Simulation summary

r²SCAN+rVV10 gives Bi4MgTe7 in P-3m1 a formation energy of -0.39 eV/atom.
r2SCAN meta-GGA gives Mg$_{2}$Pt in I4/mcm a formation energy of -0.74 eV/atom. As measured, it has a formation enthalpy of -195.6 kJ/mol (powder, 298 K, solution calorimetry in tin).
TM predicts that ZrScCu$_{2}$Si$_{2}$ in P2$_{1}$/m ((1,1) superlattice) (remark: doubtful: it includes the strain energy of another functional's geometry) has a formation energy of -0.74 eV/atom.
WC predicts that PtCuAl3 in I4mm (remark: doubtful: it includes the strain energy of another functional's geometry) has a formation energy of -0.46 eV/atom.
WC predicts that TaRh$_{2}$Zn in I4/mmm has a formation energy of -0.60 eV/atom.
MS2 predicts that trogtalite (CoSe$_{2}$) has a formation energy of -0.39 eV/atom. When it is measured, the formation enthalpy is -92.5 kJ/mol (298.15 K, from cell measurements at 343 to 431 K, electrochemical cell).
WC gives CuIn$_{4}$P$_{4}$Se in R3m (remark: doubtful: it includes the strain energy of another functional's geometry) a formation energy of -0.13 eV/atom.
r2SCAN meta-GGA gives LiTi$_{2}$O$_{4}$ spinel a formation energy of -3.12 eV/atom.
r2SCAN meta-GGA gives Yb(SeO$_{3}$)F in P$\bar{1}$ a formation energy of -2.37 eV/atom.
HSE06 hybrid DFT gives K$_{2}$HgO$_{2}$ in I4/mmm a formation energy of -1.05 eV/atom.
r2SCAN meta-GGA predicts that TiV2Ir9 in P4/mmm has a formation energy of -0.63 eV/atom.
r2SCAN meta-GGA gives Mg3Fe2CuGe3 in P4/nmm a formation energy of -0.17 eV/atom.
PBE+D3 predicts that FeBr$_{2}$ in P$\bar{3}$m1 (remark: D3 may have made this false) has a formation energy of -0.46 eV/atom. As measured, FeBr2 (P-3m1) has a formation enthalpy of -251 kJ/mol (298 K).
r²SCAN+U gives Cu$_{2}$ZnF$_{6}$ in Pnnm a formation energy of -2.08 eV/atom.
optB88-vdW predicts that MoPd$_{2}$ in Cmcm has a formation energy of -0.11 eV/atom.
r2SCAN meta-GGA predicts that AgPb$_{2}$PuO$_{6}$ in R3 has a formation energy of -1.59 eV/atom.
r2SCAN meta-GGA gives La$_{8}$In$_{2}$Sn in Immm a formation energy of -0.41 eV/atom.
r2SCAN meta-GGA gives MgWRu$_{2}$ in P4/mmm a formation energy of -0.13 eV/atom.
DFT (PBEsol) gives Zr$_{2}$Ta$_{2}$C$_{3}$ in C2/m a formation energy of -0.83 eV/atom.
r2SCAN meta-GGA predicts that HfPt$_{9}$Sn$_{2}$ in P4/mmm has a formation energy of -0.66 eV/atom.
r²SCAN+rVV10 predicts that ZrRh2Ni in P4/mmm has a formation energy of -0.64 eV/atom.
HSE06, corrected for spin-orbit coupling gives antiferroelectric orthorhombic PbHfO$_{3}$ a formation energy of -2.50 eV/atom.
r2SCAN meta-GGA gives Tb$_{2}$BiO$_{2}$ in I4/mmm a formation energy of -2.97 eV/atom.
r²SCAN+rVV10 gives NiMn$_{2}$Te$_{3}$ in P2$_{1}$/m a formation energy of -0.41 eV/atom.